As measured, NpMn2 (Fd-3m) has a volume of 15.75 Å³/atom (diffraction). With r²SCAN, we obtain for NpMn2 [Fd-3m] a mean atomic volume of 17.2 A^3/atom.

Calculations on cubic CoTa [Pm-3m, #221] with MS-PBEl (remark: not the ground state) yield a mean atomic volume of 14.4 A^3/atom.

Measurements on C6H4N3NaO3S (P21/c) find a volume of 12.19 Å³/atom (193 K, diffraction). Calculations on monoclinic C$_6$H$_4$N$_3$NaO$_3$S [P2$_1$/c, #14] with r²SCAN+rVV10 yield a mean atomic volume of 11.7 A^3/atom.

Experiment gives unstrained O2Se (P42/mbc) a volume of 14.58 Å³/atom (139 K, diffraction). With HSE06+D3(BJ), we obtain for β-O$_2$Se [Pmc2$_1$, #26] ((001) in-plane biaxial strain of -1.6%) a mean atomic volume of 13.8 A^3/atom.